{"compound": "pentaniobium trisilicide", "space_group": "I4/mcm", "system": "at 4 GPa", "method": "DFT-r2SCAN", "lattice constant a [Å]": 6.546, "lattice constant c [Å]": 11.80, "density [g/cm³]": 7.207, "mean distance to the nearest neighbour [Å]": 2.550, "shortest distance from Nb to its first shell of neighbours [Å]": 2.573, "longest distance from Nb to its first shell of neighbours [Å]": 3.230, "lab value": "Nb5Si3 (α, I4/mcm) at ambient pressure: density 7.13 g/cm³ (X-ray); Nb5Si3 (α, tetragonal, Cr5B3 type, I4/mcm) at ambient pressure: a = 6.57, c = 11.884 Å"}
{"compound": "CrIr3", "space_group": "Pm-3m", "system": "nickel replacing iridium (Ni_Ir), 4.17% Ni", "method": "DFT-PBEsol", "lattice constant a [Å]": 3.768, "mean distance from the doped site to its 12 nearest neighbours [Å]": 2.649, "change in volume per atom [%]": -0.660}
{"compound": "Sb4SSe3Te2", "space_group": "R3m", "system": "-1% biaxial strain in the (0001) plane", "method": "HSE06+D3", "lattice constant a [Å]": 4.026, "lattice constant c [Å]": 59.72, "density [g/cm³]": 6.009, "mean distance to the nearest neighbour [Å]": 2.837, "shortest distance from Se to its first shell of neighbours [Å]": 2.775, "longest distance from Se to its first shell of neighbours [Å]": 2.982}
{"compound": "xenotime-type lutetium(III) phosphate", "method": "revPBE", "lattice constant a [Å]": 6.951, "lattice constant c [Å]": 6.020, "lab value": "a = 6.792, c = 5.954 Å (diffraction)"}
{"compound": "V2GaSn2", "space_group": "Cmce", "method": "DFT-PBE", "lattice constant a [Å]": 5.626, "lattice constant b [Å]": 18.84, "lattice constant c [Å]": 6.768, "lab value": "a = 5.603, b = 18.798, c = 6.719 Å (diffraction, on the paper's own axes)"}
{"compound": "Ta2Co", "space_group": "I4/mcm", "system": "sodium replacing tantalum (Na_Ta), 1 in 16", "method": "DFT-r2SCAN", "lattice constant a [Å]": 6.075, "lattice constant c [Å]": 4.999, "mean distance from the doped site to its 15 nearest neighbours [Å]": 2.999, "change in volume per atom [%]": 0.532}
{"compound": "Na2InGaTe4", "space_group": "Fmm2", "method": "DFT-HSE06", "lattice constant a [Å]": 8.814, "lattice constant b [Å]": 8.811, "lattice constant c [Å]": 14.94, "density [g/cm³]": 4.242, "mean distance to the nearest neighbour [Å]": 2.768}
{"compound": "BaPt4Al4", "space_group": "I4/m", "method": "DFT-r2SCAN", "lattice constant a [Å]": 8.794, "lattice constant c [Å]": 4.599, "density [g/cm³]": 9.577, "mean distance to the nearest neighbour [Å]": 2.566, "shortest distance between two atoms [Å]": 2.476}
{"compound": "Mn3NbHg8", "space_group": "P3m1", "system": "at 10 GPa", "method": "DFT-PBEsol", "lattice constant a [Å]": 5.491, "lattice constant c [Å]": 8.645, "density [g/cm³]": 13.70, "mean distance to the nearest neighbour [Å]": 2.712, "mean distance from the Hg site to its first shell of neighbours [Å]": 2.915}
{"compound": "NaH", "space_group": "Fm-3m", "method": "RPBE", "lattice constant a [Å]": 4.927, "lab value": "a = 4.88 Å (rock salt, X-ray diffraction)"}
{"compound": "MnAlSi", "space_group": "I4mm", "system": "germanium replacing silicon (Ge_Si), 1 in 16", "method": "DFT-r2SCAN", "lattice constant a [Å]": 3.005, "lattice constant c [Å]": 7.928, "mean distance from the doped site to its 14 nearest neighbours [Å]": 2.682, "change in volume per atom [%]": 0.474}
{"compound": "Hg2Zn3Se4Te", "space_group": "R3m", "system": "-0.5% biaxial strain in the (0001) plane", "method": "DFT-r2SCAN", "lattice constant a [Å]": 4.188, "lattice constant c [Å]": 52.11, "density [g/cm³]": 6.551, "mean distance to the nearest neighbour [Å]": 2.535, "shortest distance from Hg to its first shell of neighbours [Å]": 2.636, "longest distance from Hg to its first shell of neighbours [Å]": 2.652}
{"compound": "Li3NiCoMnO6", "space_group": "C2", "method": "rVV10", "lattice constant a [Å]": 5.024, "lattice constant b [Å]": 8.698, "lattice constant c [Å]": 5.032, "cell angle β [degrees]": 109.57}
{"compound": "LuNiC2", "space_group": "Amm2", "method": "DFT-r2SCAN", "lattice constant a [Å]": 3.471, "lattice constant b [Å]": 4.458, "lattice constant c [Å]": 5.929, "lab value": "a = 3.447, b = 4.473, c = 5.979 Å (orthorhombic CeNiC2-type, Amm2 setting, powder XRD, on the paper's own axes)"}
{"compound": "CaLa2GeO6", "space_group": "R-3", "method": "DFT-HSE06", "lattice constant a [Å]": 5.788, "lattice constant c [Å]": 13.55, "density [g/cm³]": 6.163, "mean distance to the nearest neighbour [Å]": 2.036}
{"compound": "baghdadite (Ca3ZrSi2O9)", "method": "BLYP", "lattice constant a [Å]": 7.467, "lattice constant b [Å]": 10.430, "lattice constant c [Å]": 10.576, "cell angle β [degrees]": 91.06}